Computed values

- AgCd2GaS4 (silver cadmium gallium sulfide) [No. 8]: HSE06 calculated band gap 1.29 eV; vs experiment: AgCd2GaS4 (orthorhombic): optical gap 2.15 eV (300 K, n-type)
- K2Ho2PaS6 (potassium holmium protactinium sulfide) [No. 12]: r2SCAN+rVV10 (remark: 4f levels left out) calculated band gap 0.65 eV
- Mg2PbSe3 (magnesium lead selenide) [No. 12]: PBE0+SOC calculated band gap 1.81 eV
- Pb2BiSbTe5 [P1]: HSEsol calculated band gap 0.89 eV
- FeF2 [Pbcn]: r2SCAN+U calculated band gap 2.78 eV
- BaHI2 [No. 12]: r2SCAN+rVV10 calculated band gap 4.00 eV
- Y2Rh3IrGe4 (yttrium rhodium iridium germanide) [No. 115]: r2SCAN calculated band gap 0.00 eV
- intermetallic TiOsCoGa [No. 216]: HSE06 (remark: doubtful) calculated band gap 0.69 eV
- GaAlZn2Ag2Se6 [No. 1]: HSE06 calculated band gap 1.31 eV
- KIn3Cr2O14H6 [No. 166]: HSE06 calculated band gap 4.07 eV
- LaRhP [I41md], -1.6% uniaxial strain along [110]: HSE06 calculated band gap 0.00 eV; vs experiment: unstrained LaRhP (I41md): band gap 0 eV (a metal, no gap)
- tetragonal β-bismuth oxide, ε_[110] = -0.5%, uniaxial: PBEsol calculated band gap 1.32 eV; vs experiment: Bi2O3 (P-421c): optical gap 2.27 eV (from a Tauc plot for an indirect gap, at an unstated temperature, by diffuse reflectance, on a powder)
- Sc2Rh3Si [R-3m]: r2SCAN calculated band gap 0.00 eV
- C24H14O [No. 4]: HSE06 calculated band gap 2.65 eV
- La2HfO5 (lanthanum hafnium oxide) [No. 62]: HSE06 calculated band gap 5.59 eV
- Cd2Zn4N3H6F9 [No. 31]: HSE06 calculated band gap 4.63 eV
- intermetallic WNi5Rh6 [No. 12]: HSE06 calculated band gap 0.00 eV
- Ce5Si3 (cerium silicide) [No. 140]: r2SCAN calculated band gap 0.00 eV; vs experiment: band gap 0 eV (Cr5B3 type, a metal, no gap)
- Cs3Rb2TlCl6 (cesium rubidium thallium chloride) [No. 12]: HSE06 calculated band gap 5.07 eV
- PtTe5 (platinum telluride) [No. 10], (100) facet, film thickness 15.3 Å: HSE06 calculated band gap 0.00 eV
- Ti3SiC [No. 63]: r2SCAN calculated band gap 0.00 eV
- VBa2S2Se2 [No. 139]: HSE06 calculated band gap 0.00 eV
- rhombohedral double perovskite IrLaBa2O6: r2SCAN calculated band gap 0.00 eV
- KBa2Bi3O9 [P-3m1]: r2SCAN calculated band gap 0.00 eV